## monoclinic Ti2NbTe4 in No. 12, +0.75% (001) biaxial strain
PBEsol+DMFT results
electronic heat capacity coefficient γ: 34.006 mJ/(mol K²)

## cubic Hf3SnO8 in No. 215
DFT (PBEsol) results
lowest optical phonon at the zone centre (negative if imaginary): 115.2 cm⁻¹
mean linear thermal expansion coefficient at 300 K: 7.266 10⁻⁶/K
mean Grüneisen parameter at 300 K: 1.802
heat capacity at constant pressure at 300 K: 229.8 J/(mol K)
entropy at 298.15 K: 233.3 J/(mol K)
measured: Hf3SnO8 (alloy, Pbcn): linear thermal expansion coefficient 4 10⁻⁶/K (303 to 1073 K, approximate mean over 30 to 800 degC)

## orthorhombic NiPd5Zn2 in No. 55
DFT (r2SCAN) results
energy above hull: 44 meV/atom
cohesive energy: 3.83 eV/atom
states at Fermi level: 0.42 per eV per atom
unenhanced Sommerfeld coefficient: 7.92 mJ/(mol K²)
density: 10.64 g/cm³

## tetragonal MnAu4Zn3 in No. 123
DFT (r2SCAN) results
energy above hull: 11 meV/atom
cohesive energy: 2.92 eV/atom
states at Fermi level: 0.29 per eV per atom
unenhanced Sommerfeld coefficient: 5.36 mJ/(mol K²)
density: 13.61 g/cm³
formation energy with spin-orbit coupling: -0.258 eV/atom

## tetragonal Sr8Rh3NbO16 in No. 121
DFT (r2SCAN) results
energy above hull: 2 meV/atom
cohesive energy: 5.45 eV/atom
states at Fermi level: 0.23 per eV per atom
unenhanced Sommerfeld coefficient: 14.8 mJ/(mol K²)
density: 5.80 g/cm³

## orthorhombic MgBe2Se3 in No. 36
r2SCAN, harmonic results
ratio of the lowest phonon gap's upper edge to its lower (1 if there is no gap) by r2SCAN: 1.26
zero-point energy by r2SCAN: 50.4 meV per atom
vibrational entropy at 298 K by r2SCAN: 152.4 J/(mol K)

## tetragonal Rh4Co5 in No. 139, (100) facet, 7.7 Å slab
PBEsol+DMFT results
electronic heat capacity coefficient γ: 132.12 mJ/(mol K²)

## trigonal PtCoNi in No. 156
PBEsol+DMFT results
electronic heat capacity coefficient γ: 73.89 mJ/(mol K²)

## Fe3Pt4Cu in P4/mmm
DFT (r2SCAN) results
energy above hull: 22 meV/atom
cohesive energy: 5.39 eV/atom
states at Fermi level: 0.59 per eV per atom
unenhanced Sommerfeld coefficient: 11.04 mJ/(mol K²)
density: 15.22 g/cm³
formation energy with spin-orbit coupling: -0.297 eV/atom

## monoclinic neodymium diselenide (NdSe2) in No. 14
r2SCAN+rVV10 results
isochoric heat capacity (50 K): 29.7 J/(mol K)
isochoric heat capacity (100 K): 56.1 J/(mol K)
isochoric heat capacity (200 K): 69.3 J/(mol K)
isochoric heat capacity (298 K): 72.3 J/(mol K)
isochoric heat capacity (600 K): 74.1 J/(mol K)
isochoric heat capacity (1000 K): 74.7 J/(mol K)

## orthorhombic IrAsS in No. 29
DFT (r2SCAN) results
isochoric heat capacity (50 K): 9.6 J/(mol K)
isochoric heat capacity (100 K): 31.5 J/(mol K)
isochoric heat capacity (200 K): 56.7 J/(mol K)
isochoric heat capacity (298 K): 65.7 J/(mol K)
isochoric heat capacity (600 K): 72.3 J/(mol K)
isochoric heat capacity (1000 K): 73.8 J/(mol K)

## chalcopyrite CuBS2
PET-OMAD-S (machine-learned potential) results
mean linear thermal expansion coefficient at 300 K: 7.118 10⁻⁶/K
mean Grüneisen parameter at 300 K: 1.106
heat capacity at constant pressure at 300 K: 78.44 J/(mol K)
entropy at 298.15 K: 81.60 J/(mol K)

## Ca2AgN in R3m
DFT (r2SCAN) results
energy above hull: 53 meV/atom
cohesive energy: 3.61 eV/atom
states at Fermi level: 0.09 per eV per atom
unenhanced Sommerfeld coefficient: 0.84 mJ/(mol K²)
density: 4.09 g/cm³

## V2FeNi5 in Cmmm
PBEsol+DMFT results
electronic heat capacity coefficient γ: 30.664 mJ/(mol K²)

## monoclinic Cd2Ge2As3P in No. 5
r2SCAN+rVV10 results
isochoric heat capacity (50 K): 64.8 J/(mol K)
isochoric heat capacity (100 K): 121.6 J/(mol K)
isochoric heat capacity (200 K): 170.4 J/(mol K)
isochoric heat capacity (298 K): 185.6 J/(mol K)
isochoric heat capacity (600 K): 196.0 J/(mol K)
isochoric heat capacity (1000 K): 198.4 J/(mol K)

## cubic YScGaAl in No. 216
DFT (r2SCAN) results
energy above hull: 127 meV/atom
cohesive energy: 4.15 eV/atom
states at Fermi level: 0.41 per eV per atom
unenhanced Sommerfeld coefficient: 3.88 mJ/(mol K²)
density: 4.55 g/cm³